In the gas phase, manganese (Mn) has a first ionization energy of 7.43 eV as a free atom.

Iron (Fe) has a first ionization energy of 7.90 eV.